DFT results

| Formula | Symmetry | System | Functional | Remark | Result | experiment |
|---|---|---|---|---|---|---|
| CaIr2In9 | P6/mmm | - | r²SCAN | - | volume 24.1 Å³ per atom | - |
| glassy Fe73Hf9P18 | - | - | r²SCAN | a learned potential made the glass | density 8.139 g/cm³; mean coordination 12.175; mean bond length 2.619 Å; formation energy -0.175 eV/atom | - |
| Rb4Ce3PuSe8 (rubidium cerium plutonium selenide) | #166 | - | r²SCAN+rVV10 | - | electron density of states mass 9.1 m_e; effective density of conduction states at 300 K 6.8e+20 per cm³; distance to the next conduction band of its spin 0.00 eV; distance to the conduction bottom of the other spin 0.63 eV; hole density of states mass 22 m_e; effective density of valence states at 300 K 2.6e+21 per cm³ | - |
| La3Pd5Si (lanthanum palladium silicide) | #74 | (011) slab, terminated by a half layer of Pd over LaPd2 | r²SCAN | - | outer atoms move out from slab middle (Pd) -0.37 Å | - |
| CaIn8Bi6 | R-3 | - | r²SCAN+rVV10 | - | states at the Fermi level 0.40 per eV per atom | - |
| Ba3BiTe (barium bismuth telluride) | #11 | - | HSE | - | theoretical band gap 0.00 eV | - |
| FeRhCu2 | P4/mmm | - | r²SCAN | - | energy of formation -0.01 eV per atom | - |
| Eu2(CN2)Cl2 | #12 | - | r²SCAN and HSE06 | - | electronic permittivity 3.39; ionic permittivity 4.13; refractive index 1.84; birefringence 0.230; reflectance below the gap 0.088; electronic polarisability 15.2 Å³ per formula unit | - |
| MgSnTeO6 | #163 | - | r²SCAN | - | isochoric specific heat at 298 K 0.436 J/(g K) | - |
| ordered Mg0.4Hg0.6Se | #119 | fixed Mg2Hg3S5 cell | GGA-PBEsol | - | onset of strong absorption (10 per μm) 2.091 eV; reflectance at 589 nm 28.63 %; refractive index at 589 nm 3.223; extinction coefficient at 589 nm 0.479; refractive index at 193 nm 2.274; extinction coefficient at 193 nm 2.084 | - |
| Ti2Ga intermetallic | #63 | - | r²SCAN | - | volume 16.1 Å³ per atom | Ti2Ga (P63/mmc): volume = 16.15 Å³/atom (diffraction) |
| 88.9SiO2·11.1B2O3 glass | - | - | r²SCAN+rVV10 | a learned potential made the glass | density 2.117 g/cm³; Young's modulus 52.4 GPa; mean coordination of the cations 3.80; mean bond length 1.579 Å; formation energy -2.88 eV/atom | - |
| Ca5As4 (calcium arsenide) | #64 | for T = 600 K | r²SCAN+rVV10 | - | median free path (heat carriers) 8.4 nm; median speed (heat carriers) 2.6 km/s; median lifetime (heat carriers) 2.8 ps | - |
| CuIn5Se8 (copper indium selenide) | #111 | for T = 300 K | r²SCAN+rVV10 | - | lattice thermal conductivity 3.2 W/(m K); isotopically pure lattice thermal conductivity 3.3 W/(m K); lattice thermal conductivity in 100 nm grains 2.0 W/(m K); lattice thermal diffusivity 2.3 mm²/s; isochoric heat capacity 1.44 MJ/(m³ K); heat capacity weighted anharmonic linewidth percent of frequency 1.4 | - |
| Mg4NiZn intermetallic | #69 | Ga replacing Zn, sublattice concentration 1/4 | r²SCAN | - | density of states within about 0.4 eV of the Fermi level 0.382 states/eV per atom | - |
| SmCr2B6 (samarium chromium boride) | #71 | - | r²SCAN | - | volume 9.4 Å³ per atom | - |
| MgV2ZrO6 (magnesium vanadium zirconium oxide) | #146 | ferromagnetic | WC | - | energy of formation -2.70 eV per atom | - |
| Al2Hf2O7 (aluminum hafnium oxide) | #12 | - | HSE | - | theoretical smallest direct gap 5.393 eV; hole mass (harmonic mean over directions) 1.607 m_e | - |
| TlAc3O3 (thallium actinium oxide) | #12 | - | r²SCAN+rVV10 | - | field gradient Vzz (Tl) -51.3 ×10²¹ V/m²; field gradient's asymmetry (Tl) 0.36 | - |
| tetragonal CoSn2(100) deposited on hexagonal AlN(0001)A | - | - | r²SCAN+rVV10 | this method failed a lab check: work of separation | work of separation 1.74 J/m² | - |
| Hg3MoTe2F6 | #12 | - | r²SCAN+U+rVV10 | - | hole mass within layers 3.9 m_e; hole density of states mass 2.4 m_e; effective density of valence states at 300 K 9.2e+19 per cm³; distance to the next valence band of its spin 0.08 eV; distance to the valence top of the other spin 1.22 eV | - |
| SnSe(010) (Cmcm)/hexagonal Na3P(0001) heterojunction, lattice match 2 | - | - | r²SCAN+rVV10 with HSE06 band edges | - | valence offset (film less substrate) 0.227 eV; conduction offset (film less substrate) -0.441 eV | - |
| V3IBr7 | Cm | - | HSE | - | theoretical least direct gap 1.24 eV; theoretical band gap with spin-orbit coupling 1.21 eV | - |
| PaRuV2O8 (protactinium ruthenium vanadium oxide) | #65 | - | r²SCAN+U | - | distance to the next valence band of its spin 0.30 eV | - |
| YbMn6Ge6 | Amm2 | - | r²SCAN | - | electrons per atom (filled shells, Ge 4s) 1.4; band centre from the Fermi level (filled shells, Ge 4s) -9.00 eV; electrons per atom (filled shells, Ge 4p) 3.0; band centre from the Fermi level (filled shells, Ge 4p) -3.51 eV | - |
| AlGe | Cm | - | PET-MAD-S 1.6 (machine-learned potential) | - | energy of formation 0.06 eV per atom | - |
| Na2AgAs (sodium silver arsenide) | #63 | (110) slab, terminated by Na over As, from the bulk band edges | HSE | - | surface electron affinity 2.12 eV | - |
| Heusler Ru2MnSi | - | - | r²SCAN | - | largest spin moment within a sphere 3.29 μB | - |
| V2Fe5SiB2 | #127 | - | r²SCAN | metallic, and in good metals electrons carry most of the heat | bulk over shear modulus 1.47; longitudinal sound speed 8.68 km/s; transverse sound speed 5.18 km/s; mean sound speed 5.74 km/s; Debye temperature 802 K; minimum lattice thermal conductivity 2.3 W/(m K) | - |
| TaMnFeCo intermetallic | #216 | - | r²SCAN | - | bulk modulus 207 GPa | - |
| Sr2Mg6Ge3 (strontium magnesium germanide) | #189 | - | r²SCAN | - | electrons outside the atoms per formula unit 1.40 | - |
| (In2O3)0.342(SnO2)0.658 glass | - | - | r²SCAN+rVV10 | a learned potential made the glass; this method failed its lab check; its conductivities tend to be low | Allen-Feldman thermal conductivity at 300 K 0.805 W/(m K); thermal diffusivity at 300 K 0.323 mm²/s | - |